Rh2Sb (space group #225) by r²SCAN -> total DOS at the Fermi energy calculated with SOC 0.40 per eV per atom
BaTe3 (space group #113) by r²SCAN+rVV10 -> bulk modulus B_0 29 GPa
Nd2(SO4)3 (space group C2/c) by r²SCAN -> closest S–O contact distance 1.45 angstrom, closest Nd–O contact distance 2.38 angstrom
Al2O3 (space group #12) by r²SCAN -> E_hull 88 meV/atom, atomization energy per atom 6.36 eV atom⁻¹, mass density 3.08 g cm⁻³ [expt.: density 3.56 g/cm³ (θ, 293 K); Al2O3 (phase not stated): cohesive energy 3077 kJ/mol (298 K, atomisation enthalpy at 25 C, from thermochemical cycle)]
Ni5FeSb (space group #123) by r²SCAN -> calculated band gap in the presence of spin-orbit coupling 0.00 eV
Cr2GeC MAX phase by vdW-DF-cx -> isotropic modulus of rigidity 92.9 GPa, Young's modulus (isotropic average) 242 GPa, orientation-averaged Poisson's ratio 0.301, elastic constant C11 304 GPa, elastic constant C12 139 GPa, elastic constant C13 147 GPa [expt.: shear modulus 80 GPa (ultrasound), Young's modulus 200 GPa (polycrystal), Poisson's ratio 0.29 (ultrasound)]
RhGeTe3 (space group #148), at 600 K by r²SCAN+rVV10 -> intragrain lattice thermal conductivity along a for a grain size of 100 nm 4.1 W/(m·K), lattice thermal conductivity along the b axis within a single 100 nm grain 4.1 W/(m·K), c-axis κ_ph within one 100 nm crystallite 0.42 W/(m·K)
Ca3H5Cl (space group #63) by r²SCAN -> electron effective mass along a 0.91 m0, electron m* (∥ b) 1.2 m0, m_e* along c 1.2 m0
YCeLiS4 (space group #74) by r²SCAN+rVV10 -> electric field gradient V_zz at Li -0.029 ×10²¹ V/m², Li-site field-gradient asymmetry parameter 0.50, magnitude of the Li quadrupole coupling constant 0.029 MHz, highest Li NQR frequency 0.015 MHz, electric field gradient V_zz at Ce -5.80 ×10²¹ V/m², Ce-site field-gradient asymmetry parameter 0.95
Sc2CaTe4 (space group #10), at 300 K by r²SCAN+rVV10 -> phonon frequency at 50% of cumulative κ_lat (grain size 100 nm) 61 cm-1, phonon frequency at 90% of cumulative κ_lat (grain size 100 nm) 125 cm-1
Sc4CuN3 (space group #194) by r²SCAN -> elastic constant C11 311 GPa, elastic constant C12 88.7 GPa, elastic constant C13 70.9 GPa, elastic constant C33 256 GPa, elastic constant C44 70.3 GPa
ZnHgCdMg2S5 (space group #8) by PET-OMat-S (machine-learned potential) -> E_form -0.88 eV atom⁻¹
C7H12Li2O11S (space group P-1) by r²SCAN+rVV10 -> electron effective mass m* 17.00 m0
Al2MgGeO6 (space group #146) by r²SCAN+D3(BJ)-ATM -> calculated smallest direct gap 5.402 eV
LuHBrI (space group #186) by LDA -> E_form -1.62 eV atom⁻¹
1T-HfS2 (space group P-3m1), at 4.5 GPa by B3LYP -> calculated E_g 1.92 eV [expt.: HfS2 (1T, CdI2-type, P-3m1) at ambient pressure: band gap 1.99 eV (300 K, optical absorption)]
D022 Al3Ti by r²SCAN+rVV10 -> volume per atom 15.6 Å^3/atom
BiMgSe2Br (space group #12) by r²SCAN -> lowest optical phonon frequency at Γ (imaginary shown as negative) 35.52 cm-1, lattice thermal conductivity at 300 K, averaged over x, y and z 1.282 W/(m·K), isotropic average of the lattice thermal conductivity tensor at 300 K in the absence of isotopic disorder 1.293 W/(m·K)
Ca12RhV7O32 (space group P1) by r²SCAN -> volume per atom 12.7 Å^3/atom
TaFeRuGe (space group F-43m) by r²SCAN -> bulk modulus B_0 223 GPa
CuRhO2 (space group P63/mmc) by r²SCAN -> electron effective mass m* 0.61 m0
InZr2As (space group #8) by LDA -> density of states within about 0.4 eV of the Fermi energy 0.515 states/eV per atom
Cr5Rh6Ga (space group Immm) by r²SCAN -> N_3d(E_F) of Cr in states/(eV·Cr atom) 0.79, N_4d(E_F) of Rh in states/(eV·Rh atom) 0.60, N_4s(E_F) of Ga in states/(eV·Ga atom) 0.074, N_4p(E_F) of Ga in states/(eV·Ga atom) 0.29
PtPd14V (space group #123) by r²SCAN -> density of states at the Fermi energy 1.22 per eV per atom
Mn3OF8 (space group #9) by r²SCAN+U -> conduction-band effective mass at 16° from [10−1] 2.3 m0, conduction-band effective mass at 9° from [101] 6.6 m0, electron m* (∥ b) 7.5 m0
CrLi3O3H3 (space group #146), on the lattice of Li3MoO3H3 by TASK (remark: doubtful) -> electron effective mass m* 4.88 m0
Ag2SiSe3 (space group P21/c), As on Se's site, site 4e at 0.34 0.18 0.02, in the growth that favours it most by r²SCAN with HSE06 band edges -> formation energy (E_F = E_g/2) 0.74 eV
BiTe2 (space group #164) by rev-vdW-DF2 -> volume per atom 33.7 Å^3/atom
TaHo3O7 (space group #20) by HSE06 (remark: 4f levels left out) -> calculated direct gap E_g^dir 5.35 eV, calculated band gap in the presence of spin-orbit coupling 5.02 eV, calculated spin-orbit-corrected direct band-gap energy 5.25 eV
Y2P4O13(010) slab (space group #20), outermost layer 2 O, subsurface P2O2, from the bulk band edges by HSE06 -> surface ionization potential 9.71 eV
Fm-3m K2SnCl6(111) on Fd-3m Ge(111) by r²SCAN+rVV10 with HSE06 band edges -> valence band step from the substrate to the film -3.10 eV, conduction band step from the substrate to the film -0.0793 eV
RbAsCl4 (space group #5) by PBEsol -> electron effective mass m* 1.08 m0